r2SCAN+U predicts that Cr4BO8 in Pnma (remark: the magnetic order is undecided) has a maximum on-site magnetic moment of 2.34 μ_B, a μ_0M of 1.06 T, a Fermi-level spin polarization magnitude of 100 % and an energy change from FM to the most stable non-FM ordering of 2 meV per magnetic atom.
r2SCAN+U predicts that V16Mg3CuO36 in P1 has a maximum on-site magnetic moment of 0.73 μ_B and a μ_0M of 0.02 T.
HSE06 gives Cu2OF2 in C2/c a maximum on-site magnetic moment of 0.75 μ_B, a μ_0M of 0.00 T and an energy change from FM to the most stable non-FM ordering of -22 meV per magnetic atom.
r²SCAN predicts that Co7H in R-3m has a maximum on-site magnetic moment of 1.99 μ_B, a μ_0M of 1.88 T, a Fermi-level spin polarization magnitude of 69 % and an energy change from FM to the most stable non-FM ordering of 17 meV per magnetic atom.
r2SCAN+U gives V2NbO6 in P1 a maximum on-site magnetic moment of 1.45 μ_B, a μ_0M of 0.00 T and an energy change from FM to the most stable non-FM ordering of -4 meV per magnetic atom.
r2SCAN+U predicts that Fe10V9O30 in P1 has a maximum on-site magnetic moment of 3.88 μ_B, a μ_0M of 0.81 T and an energy change from FM to the most stable non-FM ordering of -136 meV per magnetic atom.
r²SCAN predicts that ZnMnRbAs2 in I-4m2 has a maximum on-site magnetic moment of 3.88 μ_B, a μ_0M of 0.38 T, a Fermi-level spin polarization magnitude of 100 % and an energy change from FM to the most stable non-FM ordering of 39 meV per magnetic atom.
r²SCAN gives MnAl3 in Pm-3m a maximum on-site magnetic moment of 3.36 μ_B, a μ_0M of 0.00 T, a Fermi-level spin polarization magnitude of 0.00 % and an energy change from FM to the most stable non-FM ordering of -67 meV per magnetic atom.
r²SCAN gives Fe12Mo2Ti3Y in P-62m a maximum on-site magnetic moment of 2.66 μ_B, a μ_0M of 1.20 T and a Fermi-level spin polarization magnitude of 18 %.
r2SCAN+rVV10 predicts that NbPdS3 in Pm (remark: the magnetic order is undecided) has a maximum on-site magnetic moment of 0.45 μ_B, a μ_0M of 0.01 T, a Fermi-level spin polarization magnitude of 13 % and an energy change from FM to the most stable non-FM ordering of -3 meV per magnetic atom.
r2SCAN+U predicts that Mg2MnTiO5 in Ima2 has a maximum on-site magnetic moment of 4.04 μ_B, a μ_0M of 0.00 T and an energy change from FM to the most stable non-FM ordering of -25 meV per magnetic atom.
As measured, MnCoNiGa (F-43m) has a saturation moment per atom of 1.117 μB (5 K, SQUID magnetometry). r²SCAN predicts that MnCoNiGa in P4/nmm has a maximum on-site magnetic moment of 3.35 μ_B, a μ_0M of 1.24 T, a Fermi-level spin polarization magnitude of 52 % and an energy change from FM to the most stable non-FM ordering of 57 meV per magnetic atom.